Simulation summary

1. AuMgPd (Cm, #8): r²SCAN bulk resistivity times mean free path along the axis where the product is largest 22.3 ×10⁻¹⁶ Ω m²
2. ZrRhPdSn (F-43m): r²SCAN CIE 1976 lightness 74, a* -3, b* 1, CIELAB chroma C* 3
3. Co₂H₃Mo₂NaO₁₀ (C2/m, #12): r2SCAN+U and HSE06 (remark: has imaginary modes) high-frequency relative permittivity 3.38, refr. index 1.84, optical birefringence 0.108, reflectance in the transparent region below the gap 0.087, electronic polarizability 21.4 Å³ per formula unit, highest polar LO phonon frequency 3500 1/cm
4. AlPd₆Pt (P4/mmm, #123): r²SCAN formation energy -0.33 eV per atom
5. Ba₃Bi₆Ce₂Th (C2/m, #12): r2SCAN+rVV10 5f orbital population per Th atom (occupied states) 0.5, mean energy of the filled thorium 5f states measured from the Fermi level -0.70 eV, 6s orbital population per Bi atom (occupied states) 1.7, mean energy of the filled bismuth 6s states measured from the Fermi level -9.83 eV, 6p orbital population per Bi atom (occupied states) 4.1, mean energy of the filled bismuth 6p states measured from the Fermi level -1.28 eV
6. Br₆CdGeK₂ (R3, #146): r2SCAN+rVV10 basal-plane hole effective mass 0.85 m_e, hole effective mass along the c axis 0.78 m_e
7. AlCoNbNi (F4̄3m, #216), under uniaxial strain of -1% in the [111] direction: SevenNet-l3i5 (machine-learned potential) lowest zone-centre optic mode frequency (negative when imaginary) 40.26 1/cm
8. a-Ga₂O₃, point defect Mg_Ga: HSE06 (remark: this method failed its lab check; a learned potential made the glass) σ[ε(0/-1)] over sites, level referenced to the VBM 0.09 eV
9. infinite-layer LaNiO₂: r2SCAN0 volume per atom 13.1 Å3/atom
10. Ag₂GeS₃ (Cmc2₁, #36): GW (G₀W₀@HSE06) theoretical electronic band gap 2.05 eV; vs lab value: band gap = 1.98 eV (optical absorption edge)
11. La2Rh5Ga2Sn (P4/mbm): r²SCAN orbital-resolved DOS at EF for La 5d (eV⁻¹ per La atom) 0.20, orbital-resolved DOS at EF for La 4f (eV⁻¹ per La atom) 0.024, orbital-resolved DOS at EF for Rh 4d (eV⁻¹ per Rh atom) 0.28, orbital-resolved DOS at EF for Ga 4s (eV⁻¹ per Ga atom) 0.029, orbital-resolved DOS at EF for Ga 4p (eV⁻¹ per Ga atom) 0.17, orbital-resolved DOS at EF for Sn 5s (eV⁻¹ per Sn atom) 0.044
12. HfP₂Se₆ (Fdd2, #43): r2SCAN+rVV10 shifted to the HSE06 gap RI (long-wavelength limit) 2.55, high-frequency relative permittivity 6.49, refractive index at 589 nm 2.81, Δn(λ → ∞) 0.269, optical birefringence at 589 nm 0.385, direct absorption edge (α = 1 μm⁻¹) 2.65 eV
13. BaO₁₆Ta₆ (Amm2, #38): r2SCANh magnetization M 0.00 μ_B/atom
14. GaN with an amorphous Al₀.₅P₀.₅O₁.₇₁N₀.₁₉ overlayer: r2SCAN with hybrid band edges (remark: a learned potential made the glass) ΔEv (barrier for holes) 1.48 eV
15. Pb2SeTe (I41/amd), (101) surface, 11.2 Å film: LDA (remark: doubtful: it includes the strain energy of another functional's geometry) surface energy σ 0.35 J m-2
16. Ba2Ti6O11N2 (Cm): r²SCAN frequency of the strongest Raman-active phonon 861 1/cm, area percentage of the strongest Raman peak 8, absolute Raman efficiency of the dominant peak 470 ×10⁻⁹ per cm per sr, sum of the scattering efficiencies of all Raman lines 5900 ×10⁻⁹ per cm per sr, average ion-clamped dielectric constant 5.78